First-principles data

Compound  Space group  System  Method  Electronic heat capacity coefficient γel (r2SCAN functional) [mJ/(mol K²)]  measured
Rh₃LaB₂  P6/mmm, No. 191  -  r2SCAN with the coupling to phonons  12.85  Sommerfeld coefficient 11.82 mJ/(mol K²) (from the heat capacity, on a polycrystal)
Ga₂La  P6/mmm, No. 191  -  r2SCAN with the coupling to phonons  5.43  Sommerfeld coefficient 5.1 mJ/(mol K²) (specific heat)
cubic tantalum carbide  -  -  r2SCAN with the coupling to phonons  2.76  Sommerfeld coefficient 3.2 mJ/(mol K²) (nearly stoichiometric, composition closest to 1:1)
beryllium  P3̄m1, No. 164  -  r2SCAN with the coupling to phonons  0.11  Be (hex, P63/mmc): Sommerfeld coefficient 0.17 mJ/(mol K²)
RuLaSi₃  I4mm, No. 107  -  r2SCAN with the coupling to phonons  6.73  Sommerfeld coefficient 6.5 mJ/(mol K²) (at a low temperature, by relaxation calorimetry, on a polycrystal)
beta-molybdenum diboride  -  -  r2SCAN with the coupling to phonons  3.00  MoB2 (phase not stated): Sommerfeld coefficient 3.39 mJ/(mol K²)
lanthanum disilicide  P6/mmm, No. 191  -  r2SCAN with the coupling to phonons  10.48  LaSi2 (ThSi2 type, I41/amd): Sommerfeld coefficient 6 mJ/(mol K²) (polycrystal)
cobalt ditelluride  P3̄m1, No. 164  -  r2SCAN with the coupling to phonons  4.75  CoTe2 (Pnnm): Sommerfeld coefficient 12.45 mJ/(mol K²) (below 7 K, from the heat capacity, on a single crystal)
Ir₂YSi₂  P4/nmm, No. 129  -  r2SCAN with the coupling to phonons  7.72  Sommerfeld coefficient 8 mJ/(mol K²) (from the heat capacity, on a polycrystal)
white tin (tin)  -  mu star: 0.09  r2SCAN, with the coupling to phonons  1.84  Sommerfeld coefficient 1.78 mJ/(mol K²) (β (white))
Al₂LaGe₂  P3̄m1, No. 164  -  r2SCAN with the coupling to phonons  5.71  Sommerfeld coefficient 5 mJ/(mol K²) (below about 8 K, from the heat capacity)